Simulation summary

tetragonal ScSi2NbO8 [I-4m2] was studied in GGA-PBE, where its calculated electronic band gap equals 2.9 eV.

hexagonal diamond Si [P63/mmc] (at 8 GPa) was studied in GW (G0W0@PBE), where its calculated electronic band gap equals 0.7 eV. Experimentally, Si (4-layer polytype, P63/mmc) at ambient pressure has a band gap of 1.2 eV (optical transmission).

Within HSE, tetragonal Cs2Ag2TiS4 [P42/mcm] is found to have a calculated electronic band gap of 2.4 eV. Experiment gives it a band gap of 2.44 eV (optical absorption).

Within r2SCAN0, tetragonal K2ZnF4 (potassium tetrafluorozincate) [I4/mmm] is found to have a calculated electronic band gap of 8.0 eV.

Within HSE, tetragonal ordered Rb1.5K0.5S [P42/mcm] is found to have a calculated electronic band gap of 3.0 eV.

Within HSE, ferroelectric KDP is found to have a calculated electronic band gap of 7.4 eV. When KH2PO4 (I-42d) is measured, the optical gap is 7.0 eV (approximate one-photon absorption edge).

Within GW (G0W0@r2SCAN), celestine (SrSO4) [Pnma] is found to have a calculated electronic band gap of 9.6 eV.

tetragonal LiInO2 (lithium indium oxide) [I41/amd] (at 5 GPa) was studied in HSE06@PBE, where its calculated electronic band gap equals 3.5 eV. In the lab, LiInO2 (tetragonal, I41/amd) at ambient pressure shows a band gap of 4.0 eV (powder, UV-vis diffuse reflectance).